DFT results

Calculations on V3O5F (No. 31) with HSE06 yield a calculated band gap of 1.37 eV. With r2SCAN, we obtain for Mg3Zr (No. 123) a free-carrier plasma frequency of 3.70 eV, a Fermi-surface rms average of v_F of 4.66 ×10⁵ m/s, a ρ_0λ product of 19.3 ×10⁻¹⁶ Ω m², a minimum unscreened plasma frequency of 2.31 eV, a largest principal value of ω_p of 4.23 eV and a best-axis ρλ of 15.0 ×10⁻¹⁶ Ω m². With HSE06 with spin–orbit coupling, we obtain for electrons in Ag2Te (P212121) a Seebeck coefficient S at T = 900 K and doping concentration 1e+18 cm⁻³ of -16 μV K⁻¹, a Seebeck coefficient S at T = 900 K and doping concentration 1e+19 cm⁻³ of -33 μV K⁻¹ and a Seebeck coefficient S at T = 900 K and doping concentration 1e+20 cm⁻³ of -64 μV K⁻¹. With r2SCAN, we obtain for CaCu4Ge2 (R-3m) a Re(ε) at 633 nm of -8.1 and an imaginary part of the dielectric function at 633 nm of 13. Calculations on V14MoAu (P4/mmm) with r2SCAN yield a Bader volume averaged over V sites of 12.6 Å³, a Bader volume averaged over Mo sites of 19.1 Å³ and a Bader volume averaged over Au sites of 22.6 Å³. Calculations on 3R-AgScO2 with HSE06 yield a BTE-calculated κ_latt in the direction of easiest heat flow at 300 K (DFT-HSE06) of 31.96 W m⁻¹ K⁻¹. With r²SCAN+rVV10, we obtain for Au2(SeO3)2(SeO4) (No. 36) an incompressibility of 43 GPa. With r²SCAN+rVV10 with HSE06 band edges, we obtain for a Te antisite on the Ge site (TeGe) in MgGeTe2 (No. 166) (under the most favorable growth conditions for the defect) (remark: further charges may be stable) an E_form (E_F at midgap) of 1.16 eV. With r2SCAN, we obtain for the (110) surface of YNi4Si (Cmmm) (ending in Ni over NiSi and, on the other side, ending in YNi over Ni) a mean surface excess energy per unit area of 1.97 J/m2 and a mean tensile surface stress averaged over in-plane directions of 1.7 N/m. With r2SCAN, we obtain for Ca2Rh4Sn3Ge (No. 115) a per-atom electron population of the occupied Ge(4s) states of 1.5, a mean energy of the filled germanium 4s states measured from the Fermi level of -8.91 eV, a per-atom electron population of the occupied Ge(4p) states of 2.9 and a mean energy of the filled germanium 4p states measured from the Fermi level of -3.34 eV. With r²SCAN with HSE06 band edges, we obtain for an Ag antisite on the Zn site (AgZn) in kesterite Ag2ZnGeS4 (remark: further charges may be stable) a no. of unpaired electrons for defect charge 0 of 1 and a no. of unpaired electrons for defect charge -1 of 0.00. Calculations on LiNbO3-type MgTiO3 (R3c) with GW (G₀W₀@r²SCAN) yield a calculated band gap of 5.67 eV. Experimentally, MgTiO3 (R-3) has a band gap of 3.7 eV (298 K). With PET-MAD-S 1.6+D3(BJ) (machine-learned potential), we obtain for Au3NbTe4 (P-43m) a lowest zone-center optical phonon frequency (negative if imaginary) of 31.98 cm^-1. With vdW-DF3-opt2, we obtain for RhSi (No. 14) a lattice parameter along the a axis of 4.594 Å, a b of 4.582 Å, a unit-cell parameter c of 5.591 Å and a β of 115.32 degrees. In experiments on RhSi (P21/c), a = 4.588, b = 4.568, c = 5.535 Å (on the paper's own axes). Calculations on SrSiO3 (Pm-3m) (at 300 K) with r2SCAN yield a 50% quantile of the κ_L-weighted phonon frequency distribution of 131 cm^-1 and a 90% quantile of the κ_L-weighted phonon frequency distribution of 379 cm^-1. Calculations on KPdH(100) (No. 63) (5.4 Å thick film) with HSE06 yield a surface electron affinity χ of 1.67 eV. With r2SCAN, we obtain for NbPdPt (Imm2) a CIE 1976 lightness of 78, a color coordinate a* of 0.00, a b* value of 1 and a C* (CIELAB color) of 1. With r2SCAN, we obtain for Ti2AuGa (No. 123) a largest magnetic moment from the spin density integrated over an atomic sphere of 0.73 μ_B. With r2SCAN, we obtain for Ni2RhBi4 (No. 12) an imaginary part of the interband dielectric function at 3 eV of 17 and an imaginary part of the interband dielectric function at 5 eV of 5.9. Calculations on BaSrZnGaPO3 (No. 129) with HSE06+D3 yield a calculated minimum direct band gap of 1.80 eV, a calculated energy gap including spin-orbit interaction of 1.77 eV, a density ρ of 5.95 g/cm^3 and an energy above the convex hull of competing phases of 117 meV/atom. Calculations on KCoUSe3 (Cmcm) with r²SCAN+rVV10 yield a magnitude of the Co spin magnetic moment with spin-orbit coupling of 1.88 μ_B and a magnitude of the U spin magnetic moment with spin-orbit coupling of 1.88 μ_B. Calculations on VSe2I2 (No. 12) with r²SCAN+rVV10 yield an exfoliation energy normalised by in-plane area of 14.2 meV/Å². With r2SCAN, we obtain for Zr2NbIr (No. 123) an imaginary part of the interband dielectric function at 0.5 eV of 88, an imaginary part of the interband dielectric function at 0.75 eV of 61, an imaginary part of the interband dielectric function at 1 eV of 43, an imaginary part of the interband dielectric function at 1.25 eV of 36, an imaginary part of the interband dielectric function at 1.5 eV of 32 and an imaginary part of the interband dielectric function at 2 eV of 24. With r2SCAN, we obtain for Ta4GaC3 (No. 194) a free-carrier plasma frequency of 4.03 eV, a Fermi-surface rms average of v_F of 5.17 ×10⁵ m/s, a ρ_0λ product of 17.0 ×10⁻¹⁶ Ω m², a minimum unscreened plasma frequency of 3.69 eV, a largest principal value of ω_p of 4.20 eV and a best-axis ρλ of 15.7 ×10⁻¹⁶ Ω m².